Computed values

PBEsol run on lead zirconate (Amm2), applied [100]–[010] shear of +1.5% finished: calculated band-gap energy = 2.6 eV
r2SCAN run on Sr2Pd3AgAs4 (strontium palladium silver arsenide) (P-4m2) finished: calculated band-gap energy = 0.0 eV
HSE06 run on Al1 As2 Sb1 (Pnma) finished: calculated band-gap energy = 0.9 eV
HSE06 run on GaAlSe3 (Cc) finished: calculated band-gap energy = 2.4 eV
HSE06 run on MgCdZn2Te4 (I-42m) finished: calculated band-gap energy = 2.2 eV
HSEsol run on YPd5S (yttrium palladium sulfide) (P4/mmm) finished: calculated band-gap energy = 0.0 eV
DD-r²SCANH run on ZnSe (P63mc) finished: calculated band-gap energy = 2.8 eV; vs observed: ZnSe (zincblende, F-43m): band gap 2.67 eV
DD-RSH-CAM run on CaAg2SnS4 (calcium silver tin sulfide) (I-42m) finished: calculated band-gap energy = 2.6 eV
HSE06 run on SrTiF5 (strontium titanium fluoride) (P21/c) finished: calculated band-gap energy = 3.3 eV
r2SCAN run on Rb3YNb2O8 (rubidium yttrium niobium oxide) (P-3m1) finished: calculated band-gap energy = 4.9 eV
r²SCAN+rVV10 run on K2 Na1 Sb1 Se4 (I-42m) finished: calculated band-gap energy = 1.7 eV
HSE06 run on ScAgGe (scandium silver germanide) (Pnma) finished: calculated band-gap energy = 0.0 eV
PBE0 run on LaTaN2O (Fmmm), +1.5% biaxial strain in the (001) plane, other dimensions held finished: calculated band-gap energy = 2.2 eV; vs observed: unstrained LaTaN2O (phase not stated): optical gap 2.0 eV (powder, diffuse reflectance onset)
HISS run on SrAg2AlGe (strontium silver aluminum germanide) (Imm2) finished: calculated band-gap energy = 0.0 eV
M06 run on epsilon-molybdenum trioxide finished: calculated band-gap energy = 4.1 eV; vs observed: MoO3 (orthorhombic, Pnma): band gap 3.03 eV (powder, UV-vis diffuse reflectance)
HSE06 run on Fe1 Ge1 La1 N1 (P4/nmm) finished: calculated band-gap energy = 0.0 eV